Q: What does r2SCAN give for GeNb3S6 (P63/mcm)?
A: The plasma frequency is 2.31 eV, the rms Fermi velocity is 3.75 ×10⁵ m/s, the resistivity times mean free path is 35.2 ×10⁻¹⁶ Ω m², the lowest plasma frequency is 0.63 eV, the highest plasma frequency is 2.80 eV and the resistivity times mean free path along best axis is 24.1 ×10⁻¹⁶ Ω m².

Task: estimate the r2SCAN result for Co₃Sc₂Si (P6₃/mmc).
Answer: log moment slope with log volume 1.89 and hydrostatic bulk modulus 136 GPa

Q: What does r2SCAN give for CoLaGeSi₂ (I4mm)?
A: The quadrupole coupling size (Co) is 18.8 MHz, the highest NQR line (Co) is 4.02 MHz, the field gradient Vzz (Ge) is -5.97 ×10²¹ V/m², the field gradient's asymmetry (Ge) is 0.00, the quadrupole coupling size (Ge) is 28.3 MHz and the highest NQR line (Ge) is 4.71 MHz.

Q: What does r2SCAN+rVV10 give for Ga₄CdSb₄Se (011̄20) (R3m) (CdGa₄Sb₄-terminated, with Se beneath, from the bulk band edges)?
A: The surface ionization energy is 4.73 eV.

Task: estimate the r2SCAN result for ZnSrO₂ (R3̄m) ((101̄0) plane strained biaxially by -2%).
Answer: lowest optical phonon at the zone centre (negative if imaginary) 117.4 cm⁻¹, mean electronic relative permittivity 3.209 and long-wavelength refractive index (mean over directions) 1.791

Q: What does PBEsol+D3 give for Te substituting for S (TeS) in BaS₂ (C2/c) (1 out of 16)?
A: The calculated widest gap near the Fermi level is 1.276 eV and the calculated gap between filled and empty levels is 1.276 eV.
As measured, BaS2 (C2/c) has an optical gap of 2.7 eV (give or take 0.1, taken as an indirect gap, at room temperature, from a Tauc plot of transmittance, on a polycrystalline film).

Task: estimate the r2SCAN result for cristobalite-type BAsO₄ (I4̄).
Answer: shear modulus 47 GPa and Young's modulus 111 GPa

Task: estimate the r2SCAN result for In₅Pd₂La₄ (P2/m).
Answer: unscreened plasma energy of free electrons 3.20 eV, least unscreened plasma energy over polarisations 2.64 eV, lowest plasmon 11.53 eV, plasmonic quality −ε1/ε2 at 633 nm 0.30, sunlight absorbed by an opaque piece 40 % and daylight through a 10 nm film 30 %